hexagonal FeBO3 [P6_3/mmc] by r²SCAN+U shifted to the HSE06 gap → ordinary refractive index at 589 nm 2.00, c-axis refractive index at 589 nm 1.96 [observed: FeBO3 (R-3c): refractive index = 2.101 (single crystal, at 1150 nm, in the basal plane, spectroscopic ellipsometry), refractive index = 2.022 (single crystal, at 1150 nm, along c, spectroscopic ellipsometry)]
tetragonal SrAu2O4 (112)/hexagonal CdSe (10-10) junction by r²SCAN+rVV10 → W_sep 1.46 J m-2, shortest nearest-neighbour distance across the interface 2.09 angstrom, dipole potential step across the interface 0.247 eV